Calculations on Sn5STe4 (space group C2/m, #12) with PET-MAD-S 1.6 (machine-learned potential) yield a mean atomic volume of 30.9 Å^3/atom. With PBEsol+U, we obtain for ZrNb3(PO4)6 (space group R3, #146) (remark: has imaginary modes) a high-frequency dielectric constant of 3.46, a n of 1.86, a birefringence Δn of 0.027, an electronic zero-frequency reflectivity R(0) of 0.090, a clamped-ion polarisability of 53.8 Å³ per formula unit and a highest polar LO phonon frequency of 1235 1/cm. Calculations on half-Heusler LiMgP (space group F-43m) with derived from r2SCAN and from AFQMC on cohesion (with the RPA's size correction) yield a cohesive energy density (CED) by auxiliary-field QMC of 0.1762 eV/Å³. Calculations on thulium iron garnet (Tm3Fe5O12) with r2SCAN+U+rVV10 yield a shear modulus of 79 GPa and an E of 207 GPa. With r2SCAN, we obtain for a substitutionally disordered alloy of Zr0.5Th0.5Ge2 (space group Cmcm, #63) a mixing energy of 61.6 meV/atom, an interaction parameter Ω of 0.739 eV per shared site, a volumetric mass density of 8.08 g/cm³ and a relative volume of mixing ΔV_mix/V_Vegard of 1.1 %. Calculations on CsRu(NH3)6(ClO4)2Cl2 (space group R-3) with r2SCAN+rVV10 yield an energy separation to the next valence band of the same spin of 0.00 eV and a depth of the opposite-spin valence-band top below the VBM of 0.45 eV. Calculations on high-pressure clinoenstatite (MgSiO3) (-1.5% biaxial strain parallel to (001)) with HSE06+BSE yield a refractive index n at 589 nm with electron-hole interaction of 1.722. In experiments on unstrained MgSiO3 (amorphous), the refractive index is 1.5802 (at 589 nm, glass). Calculations on HfVGa (space group P4/nmm, #129) with r2SCAN yield a density of states at the Fermi energy including spin-orbit interaction of 0.77 per eV per atom. Calculations on C2F6Hg2O6S2 (space group P-1) with rVV10 yield a mean atomic volume of 14.6 Å^3/atom. In the lab, C2F6Hg2O6S2 (P-1) shows a volume of 15.53 Å³/atom (diffraction). Calculations on Y4CTeSe2 (space group P2/m, #10) with r2SCAN yield an ε2^inter(3 eV) of 5.0 and an ε2^inter(5 eV) of 8.8. With r2SCAN, we obtain for the (210) face of Cu3AsSe4 (space group Pmn21, #31) a specific surface energy of 0.24 J/m^2. With r2SCAN, we obtain for CaSO4 (space group I41/a, #88) a valence-band hole effective mass within the ab plane of 5.7 m_0 and a hole effective mass along the c axis of 6.4 m_0.